Calculated properties

1. glassy Ge₀.₄₄Te₀.₂₉Se₀.₂₇: r²SCAN with HSE06's shift (remark: a learned potential made the glass) index of refraction (n) for 1550 nm light 4.120
2. NpY₄S₅ (I4/mmm): DFT (r2SCAN) density of states at the Fermi energy including spin-orbit interaction 0.47 per eV per atom
3. CuVP₂O₈ (P2₁/m), at 300 K: DFT (r2SCAN) median free path ℓ of the phonons that carry heat 38 nm, median vg of heat-carrying phonons 3.1 km/s, median τph (heat carriers) 11 ps
4. AgYP₂Se₆ (P3̄1c): r²SCAN+rVV10 mean Ag Bader volume 20.3 Å^3, mean Y Bader volume 15.3 Å^3, mean P Bader volume 14.9 Å^3, mean Se Bader volume 31.6 Å^3
5. wurtzite BP (P63mc): DFT-PBEsol (remark: without LO-TO splitting) highest-frequency Γ mode without LO–TO splitting 808 cm⁻¹ [experimental value: BP (zinc blende, F-43m): highest zone-centre phonon = 794 cm⁻¹ (300 K, Raman scattering)]
6. ZrMgAs₂Se₆ (P1̄): r²SCAN+rVV10 formation energy -0.80 eV atom⁻¹
7. Cu₄Rh₃Zr₂ (C2/m): DFT (r2SCAN) intensity reflection coefficient at 450 nm 56 %, intensity reflection coefficient at 550 nm 54 %, intensity reflection coefficient at 633 nm 50 %, intensity reflection coefficient at 650 nm 50 %
8. CsKTl2F4 (P2/m): DFT (r2SCAN) formation energy -2.33 eV atom⁻¹
9. Cu₃Au₄ (I4/mmm), neutral Au_Cu (13-fold site), 35-atom cell: DFT (r2SCAN) mean radial displacement of the defect's first coordination shell (positive outward) 0.062 angstrom, maximum host-atom displacement Δr_max 0.131 angstrom
10. Ba3Pd2Bi3 (Cmcm): r²SCAN+rVV10 principal component of the electric field gradient at the palladium site 3.83 ×10²¹ V/m², asymmetry parameter η of the Pd EFG tensor 0.73, magnitude of e²qQ/h at the Pd site 61.1 MHz, position of the highest-frequency peak in the palladium NQR spectrum 16.9 MHz
11. Li2TlCrF6 (C2/c): r²SCAN+U formation energy relative to the convex hull 28 meV per atom, volumetric mass density 4.90 g/cm^3, ΔHf (incl. SOC) -2.867 eV atom⁻¹
12. trigonal ZrSe₂(0001) covered by tetragonal InGaAs₂(100) [zincblende (110)]: r²SCAN+rVV10 separation work 0.25 J m-2, minimum interfacial distance 3.18 angstrom, interfacial dipole energy -0.36 eV
13. La2Pd4ZnGa3 (P-4m2): DFT (r2SCAN) small-sphere absorption in water over the 400–700 nm range 27 μm²/μm³, small-sphere absorption in water over the 700–1350 nm range 5.4 μm²/μm³
14. ordered Hf₀.₅Zr₀.₅Ga (Amm2): DFT (r2SCAN) (remark: metallic, and in good metals electrons carry most of the heat) electronic thermal conductivity LσT at 300 K (Wiedemann–Franz) 31 W m⁻¹ K⁻¹, ratio of bulk modulus to shear modulus 1.59, longitudinal speed of sound 5.10 km/s, shear wave velocity 2.99 km/s, average sound speed v_avg 3.31 km/s, Debye temp. 370 K, lower limit of lattice thermal conductivity 0.87 W m⁻¹ K⁻¹
15. Ta₃AsTe₃ (P6₃/m): DFT (r2SCAN) mean interband ε″ (800–2500 nm) 21
16. AcTlI (R3̄m): r²SCAN+rVV10 magnitude of e²qQ/h at the I site 64.4 MHz, position of the highest-frequency peak in the iodine NQR spectrum 19.3 MHz